Calculated properties

PET-OMat-S (machine-learned potential) run on MgZnTe2 (space group P3m1) finished: average volume per atom = 32.1 Å³ per atom
r²SCAN+rVV10 run on Ca2In2S5 (space group P-3m1) finished: average volume per atom = 24.9 Å³ per atom
PBEsol run on AlBAs2 (space group P-4m2), pressurized to 4 GPa finished: average volume per atom = 17.4 Å³ per atom
PBE run on TiNbMoAl (space group F-43m) finished: average volume per atom = 16.5 Å³ per atom
PBE run on YGaN2 (space group P-4m2), -2% biaxial strain in the (001) plane finished: average volume per atom = 14.7 Å³ per atom
GFN1-xTB (tight binding) run on hexagonal close-packed Ru finished: average volume per atom = 14.1 Å³ per atom [experimental value: volume 13.57 Å³/atom (diffraction)]
LDA run on CuAu-ordered InGaSb2 finished: average volume per atom = 30.3 Å³ per atom
PBE run on Cu3Au-type ZrIr3 finished: average volume per atom = 15.7 Å³ per atom [experimental value: volume 15.33 Å³/atom (diffraction)]
r2SCAN run on Zr9Ti3Al4 (space group P-6m2) finished: average volume per atom = 19.9 Å³ per atom
vdW-DF3-opt2 run on LaLuSe3 (space group Cmcm) finished: average volume per atom = 26.2 Å³ per atom
vdW-DF-cx run on lithium niobite (LiNbO2) finished: average volume per atom = 9.6 Å³ per atom [experimental value: volume 9.66 Å³/atom (diffraction)]
PET-OMAD-S (machine-learned potential) run on PbSnTe2 (space group R-3m) finished: average volume per atom = 32.2 Å³ per atom